With HSE06 with spin–orbit coupling, we obtain for free holes in CsH₂O₂P [Pnma] (remark: The holes are so heavy that they may hop rather than move in bands, which the calculation assumes) a maximum PF/τ at 300 K of 11 ×10¹⁰ W/(m K² s). Calculations on C₄H₁₀N₄O₆ [P2₁/c] with HSE06 yield a calculated direct band gap of 4.91 eV and a bandgap calculated with spin–orbit coupling (SOC) of 4.91 eV. Calculations on Im3̄m W(110) on Pca2₁ HfO₂(110), coincidence cell 3 with r2SCAN+rVV10 (remark: this method failed a lab check: work of separation) yield a work of separation of 2.13 J m-2. Calculations on ordered AlSb₀.₅As₀.₅ [P4̄m2] with r2SCAN+rVV10 yield a rigidity modulus of 38 GPa and a tensile modulus of 95 GPa. With r²SCAN, we obtain for Mg₃Mo₆O₁₆Sn [R3̄m] a mean atomic volume of 12.3 A^3/atom. With PBEsol, we obtain for N₂TaTi₂V [P4mm] (-0.5% equibiaxial strain in (100)) a DOS within ~0.2 eV of EF of 0.484 states/eV per atom, a ΔE vs. the undeformed cell of 0.867 meV/atom and a ⟨σ∥⟩ (tension positive) of -2.155 GPa. With r²SCAN, we obtain for ordered K₁.₅Na₀.₅SO₃ [P3̄m1] a S quadrupolar coupling magnitude of 31.8 MHz, a frequency of the uppermost S NQR line of 15.9 MHz, a principal EFG component Vzz at the O site of 12.1 ×10²¹ V/m², an EFG asymmetry (O) of 0.08, an O quadrupolar coupling magnitude of 7.52 MHz and a frequency of the uppermost O NQR line of 2.25 MHz. With HSE06, we obtain for Ga₄GeSb₂Te [I4̄] (temperature: 300, grain: 20) a κph at 300 K along the most thermally conductive direction, from the BTE at the HSE06 level of 13.56 W/(m·K), a HSE06-BTE average κ_lat at 300 K with no isotope scattering of 13.26 W/(m·K), a τ_4ph⁻¹/τ_tot⁻¹ for heat-carrying phonons at T = 300 K (HSE06, Boltzmann equation) of 9.4 %, a phonon MFP at 50% of cumulative κL at 300 K from the HSE06 Boltzmann transport equation of 131.7 nm, a phonon thermal conductivity along a at 300 K from the BTE with HSE06 force constants of 13.56 W/(m·K) and a HSE06 phonon thermal conductivity in the b direction at 300 K from Boltzmann transport theory of 13.56 W/(m·K). With r²SCAN, we obtain for RhSiV [Pnma] a mean atoms-in-molecules (AIM) basin volume for V of 10.5 Å³, a mean atoms-in-molecules (AIM) basin volume for Rh of 18.1 Å³ and a mean atoms-in-molecules (AIM) basin volume for Si of 12.7 Å³. Calculations on C₆H₈N₂O₄ [P2₁/c] with r2SCAN+rVV10 yield a mean Bader effective charge QB of C of 0.09 e, a mean Bader effective charge QB of H of 0.09 e, a mean Bader effective charge QB of O of -0.50 e and a mean Bader effective charge QB of N of 0.37 e. Calculations on the interface between Li(110) and N-terminated Ta₂N(0001) with r2SCAN+rVV10 yield a work of separation of 2.58 J m-2, an adhesion energy Wad (capped at twice the metal's surface energy) of 1.10 J m-2, a contact angle of 0 deg and an interface distance d_int of 1.17 angstrom. Calculations on Cl₄NaYb [P2/c] with r2SCAN+rVV10 yield a principal EFG component Vzz at the Na site of -0.39 ×10²¹ V/m², an EFG asymmetry (Na) of 0.10, a Na quadrupolar coupling magnitude of 0.970 MHz and a frequency of the uppermost Na NQR line of 0.486 MHz. Calculations on Ba₃O₇Sn₂ [Cmmm] (-0.8% equibiaxial strain in (100)) with MACE-MPA-0 (machine-learned potential) yield a mean atomic volume of 16.4 A^3/atom. With r2SCAN+rVV10, we obtain for K₅Pa₃Te₈ [R3̄m] a ΔE_hull of 33 meV/atom, an atomization energy per atom of 4.04 eV/atom, a ρ_calc of 5.31 g/cc and a formation energy per atom including spin-orbit coupling of -1.205 eV/atom. Calculations on amorphous Si49Y37La14 oxide with a learned potential yield a volumetric mass density of 4.084 g/cc, an atomic density of 71.811 atoms/nm³ and an average cation CN of 5.480. Calculations on the (011) facet of CsFeO₂ [Ima2] with r2SCAN+U (remark: may be polar) yield a surface energy of 0.77 J m-2. Experiment gives CaO3Ti (Pnma) a volume of 11.17 Å³/atom (diffraction). Calculations on orthorhombic perovskite CaO₃Ti with MACE-MPA-0+D3(BJ) (machine-learned potential) yield a mean atomic volume of 11.2 A^3/atom. Calculations on Li₆Mn₁₅O₃₂ [C2/m] (ion: Li, by: vacancy, directions: 1) with a learned potential (on structures that it relaxed and DFT didn't) yield an activation energy for lithium migration by the vacancy mechanism along the most favourable path, from a machine-learned interatomic potential of 0.35 eV. Calculations on interstitial In in Y3InO6 [R-3] with HSE06 yield a charge-state transition level (3-/2-) referenced to the VBM of 4.65 eV and a charge-state transition level (3-/2-) under the CBM of 0.55 eV. With r2SCAN+U, we obtain for Co4VO6(PO4) [C2] a rigidity modulus of 63 GPa and a tensile modulus of 163 GPa. Calculations on AlGeP [P3m1] with r2SCAN with spin–orbit coupling (remark: The undoped crystal's own electrons and holes change the coefficient by 10 μV/K or more up to 10¹⁸ per cm³ at 900 K, and the second set's often at heavier doping and lower temperature too. Those values hang on the gap, and on giving electrons and holes the same relaxation time. r2SCAN usually makes a gap too narrow. HSE06 gives these bands a gap of 1.20 eV) yield an intrinsic Seebeck coefficient at 600 K of -80 μV K⁻¹ and an intrinsic Seebeck coefficient at 900 K of -104 μV K⁻¹. With r²SCAN, we obtain for the (100) facet of BaO₂Sn [P2₁/c] (O termination above Sn and O, from the bulk band edges) a surface ionisation energy of 5.32 eV. Calculations on Ag₂Cl₆RuTl [R3̄] with r2SCAN+rVV10 yield a thallium 6s occupation number per atom of 1.9, a Tl 6s-band center vs. VBM (occupied states) of -4.33 eV, a thallium 6p occupation number per atom of 0.8, a silver 4d occupation number per atom of 9.9, an Ag 4d-band center vs. VBM (occupied states) of -2.38 eV and a ruthenium 4d occupation number per atom of 6.6. With r²SCAN, we obtain for Cl₆MgNaPd [C2/c] a formation energy of -1.43 eV/atom.